Simulation summary

hollandite KO8V4 by r2SCAN -> volume per atom 11.1 Å³ per atom [experimental value: volume = 11.13 Å³/atom (diffraction)]
Te in Cmmm, no. 65 by PBE -> volume per atom 32.4 Å³ per atom [experimental value: Te (P3221): volume = 33.77 Å³/atom (diffraction)]
CaF10Hg4 in R-3m, no. 166 by r2SCAN+rVV10 -> volume per atom 13.9 Å³ per atom
Co8Fe5Ge3 in Pm-3m, no. 221 by r2SCAN -> volume per atom 11.6 Å³ per atom
BaCo2Ge2 in I4/mmm, no. 139 by r2SCAN -> volume per atom 20.2 Å³ per atom
hexagonal B2Ti, at 7.5 GPa by LDA -> volume per atom 7.9 Å³ per atom [experimental value: B2Ti (P6/mmm) at ambient pressure: volume = 8.59 Å³/atom (diffraction)]
CuIrMo2 in Pmm2, no. 25 by PBE -> volume per atom 14.5 Å³ per atom
CMoV in I-4m2, no. 119 by PBEsol -> volume per atom 11.6 Å³ per atom
GdIr3 in R-3m, no. 166 by r2SCAN -> volume per atom 17.7 Å³ per atom
β-AlCo, at 15 GPa by PW91 -> volume per atom 10.9 Å³ per atom
cubic O3SrTi, +0.5% uniaxial strain along [001] by PET-OMat-S (machine-learned potential) -> volume per atom 12.3 Å³ per atom [experimental value: unstrained O3SrTi (Pm-3m): volume = 11.91 Å³/atom (diffraction)]
KLuS2 in R-3m, no. 166 by PBE -> volume per atom 25.1 Å³ per atom [experimental value: volume = 24.61 Å³/atom (301 K, diffraction)]
TiP2O6 in R-3 by r2SCAN -> volume per atom 13.2 Å³ per atom
CoRhSiTi in F-43m, no. 216 by r2SCAN+rVV10 -> volume per atom 12.8 Å³ per atom
perovskite BaHfS3 by r2SCAN+rVV10 -> volume per atom 24.4 Å³ per atom
F6RbSb in R-3, no. 148 by r2SCAN -> volume per atom 16.1 Å³ per atom